Calculations on tetragonal CaWO4 [I41/a, no. 88] with r²SCAN yield a lowest Γ-point phonon frequency excluding acoustic modes (imaginary reported as negative) of 83.26 cm⁻¹, an average linear CTE at 300 K of 10.57 10⁻⁶/K, a thermodynamic Grüneisen parameter γ_th at 300 K of 1.129, a heat capacity at 300 K under constant pressure of 113.58 J/(mol K) and an entropy at 298.15 K of 124.80 J/(mol K). As measured, CaWO4 (I41/a) has a linear thermal expansion coefficient of 14.1 10⁻⁶/K (scheelite, polycrystal, 298 to 1123 K, dilatometry), a Grüneisen parameter of 1.248 (tetragonal, 293 K, Hill average of measured adiabatic single-crystal elastic constants), a heat capacity of 116 J/(mol K) (scheelite, 292 to 323 K) and a standard entropy of 126.4 J/(mol K) (298.15 K, evaluated compilation).

With r²SCAN, we obtain for tetragonal Cu3Au5 [P4/mmm, no. 123] an energy above the convex hull of 0.0 meV per atom, a cohesive energy of 3.65 eV atom⁻¹, a DOS at the Fermi level of 0.28 per eV per atom, an unrenormalized Sommerfeld coefficient γ_0 of 5.36 mJ/(mol K²), a mass per unit volume of 15.94 g/cc and a formation energy E_f calculated with spin–orbit coupling (SOC) of -0.057 eV atom⁻¹.

Calculations on HfCuAl [Imm2] with r²SCAN yield an energy above the convex hull of 56 meV per atom, a cohesive energy of 5.00 eV atom⁻¹, a DOS at the Fermi level of 0.49 per eV per atom, an unrenormalized Sommerfeld coefficient γ_0 of 3.45 mJ/(mol K²), a mass per unit volume of 9.16 g/cc and a formation energy E_f calculated with spin–orbit coupling (SOC) of -0.385 eV atom⁻¹.

Calculations on ZrNb2WS8 [P3m1] with PBEsol+DMFT yield a Sommerfeld coefficient of 15.47 mJ/(mol K²).

Calculations on CaPd5Si3 [Pnma] with r²SCAN yield an energy above the convex hull of 0.0 meV per atom, a cohesive energy of 4.84 eV atom⁻¹, a DOS at the Fermi level of 0.36 per eV per atom, an unrenormalized Sommerfeld coefficient γ_0 of 7.65 mJ/(mol K²) and a mass per unit volume of 7.66 g/cc.

With r²SCAN, we obtain for orthorhombic Mg3Ag4Al4 [Immm, no. 71] an energy above the convex hull of 98 meV per atom, a cohesive energy of 2.86 eV atom⁻¹, a DOS at the Fermi level of 0.26 per eV per atom, an unrenormalized Sommerfeld coefficient γ_0 of 6.8 mJ/(mol K²) and a mass per unit volume of 4.88 g/cc.

With r²SCAN, we obtain for tetragonal Ca2NiPt4Ga3 [P-4m2, no. 115] an energy above the convex hull of 54 meV per atom, a cohesive energy of 4.85 eV atom⁻¹, a DOS at the Fermi level of 0.48 per eV per atom, an unrenormalized Sommerfeld coefficient γ_0 of 11.4 mJ/(mol K²), a mass per unit volume of 10.39 g/cc and a formation energy E_f calculated with spin–orbit coupling (SOC) of -0.817 eV atom⁻¹.

With r²SCAN, we obtain for Heusler ScPt2Al an energy above the convex hull of 80 meV per atom, a cohesive energy of 5.93 eV atom⁻¹, a DOS at the Fermi level of 0.42 per eV per atom, an unrenormalized Sommerfeld coefficient γ_0 of 3.92 mJ/(mol K²), a mass per unit volume of 11.98 g/cc and a formation energy E_f calculated with spin–orbit coupling (SOC) of -1.150 eV atom⁻¹.